| Formula | Space group | Case | measured | Functional | Remark | Computed electronic band gap [eV] |
|---|---|---|---|---|---|---|
| HfNAt | Pmmn, no. 59 | - | - | HSE06 hybrid DFT | - | 1.94 |
| W2Rh3Zn | P4/mmm, no. 123 | - | - | DFT-LDA | - | 0.00 |
| BiSF | Pnma, no. 62 | - | - | DD-RSH-CAM | - | 2.78 |
| TiB | Cmcm | - | TiB (Pnma): band gap 0 eV (a metal, no gap) | r2SCAN meta-GGA | - | 0.00 |
| Mg3SSe2 | Immm, no. 71 | +1% (001) biaxial strain | - | HSE06 hybrid DFT | - | 2.91 |
| MgV3O4F4 | Pm, no. 6 | - | - | HSE06 hybrid DFT | - | 1.82 |
| r-BN | - | ε_[11-20] = +1%, uniaxial | unstrained BN (3-layer polytype, R3m): optical gap 5.95 eV (8 K, micro-photoluminescence) | sX-LDA | - | 4.96 |
| OsAs3 | Im-3, no. 204 | - | - | r2SCAN meta-GGA | - | 0.00 |
| Tl2CaPaTe4 | P2/m, no. 10 | - | - | HSE06 hybrid DFT | - | 1.12 |
| Ga4VO8 | C2/m | - | - | HSE06 hybrid DFT | - | 3.16 |
| La3GdO | Pm-3m | - | - | r²SCAN+rVV10 | - | 0.00 |
| Tl2SmTbS4 | P2/m | - | - | HSE06 hybrid DFT | 4f levels left out | 2.16 |
| Hf2ZrTi3N6 | C2/m, no. 12 | ε_[100] = -1.6%, uniaxial | - | HSE03+SOC | - | 0.00 |
| GaRhF6 | R-3 | on the lattice of InRhF6 | - | HSE06 hybrid DFT | - | 3.38 |
| MgMnO3 ilmenite | - | - | - | GW (G0W0 from r²SCAN) | - | 3.70 |
| In4GaP2Sb3 | R3m | +2% biaxial strain in the (0001) plane | - | DFT-LDA | - | 0.00 |
| InAlPSb | P21/m, no. 11 | -1% (001) biaxial strain | - | r2SCAN meta-GGA | - | 0.00 |
| Pb2MnTe4 | R-3m, no. 166 | - | - | r2SCAN meta-GGA | - | 0.00 |
| Ga3B2As5 | Imm2 | - | - | HSE06 hybrid DFT | - | 1.24 |
| WS3 | P4/ncc, no. 130 | - | - | r²SCAN+rVV10 | - | 1.27 |
| Sc4TaS2 | Cmcm | - | - | TPSS | - | 0.00 |
| Rb2BaMgF6 | P21/c, no. 14 | - | - | HSE06 hybrid DFT | - | 8.43 |
| TiCo2IrSi5 | P3m1, no. 156 | - | - | HSE06 hybrid DFT | - | 0.00 |
| Cu3AsSe2S2 | C2, no. 5 | - | - | r2SCAN meta-GGA | - | 0.00 |
| MgHgO2 | R-3m, no. 166 | ε_[1-100] = -1%, uniaxial | - | HSE06 hybrid DFT | - | 3.19 |
| In2Sb2S3Te3 | R-3m, no. 166 | with the lattice vectors of Bi2Sb2S3Te3 | - | HISS+SOC | - | 0.00 |
| Mg2As2O7 | Fd-3m, no. 227 | - | - | r2SCAN meta-GGA | - | 1.41 |
| Hf4Ge2CN | P-3m1, no. 164 | - | - | r2SCAN meta-GGA | - | 0.00 |
| BaO | F-43m | - | BaO (Fm-3m): band gap 3.95 eV | r2SCAN meta-GGA | - | 2.67 |
| CuAuAl2S4 | I-4, no. 82 | pressure: 2 GPa | - | HSE06 hybrid DFT | - | 2.66 |
| Sc2FeRuIn2 | Amm2 | +2.4% uniaxial strain along [100] | - | r2SCAN meta-GGA | - | 0.21 |
| ErRu2IrB2 | Cmmm, no. 65 | - | - | r2SCAN meta-GGA | 4f levels left out | 0.00 |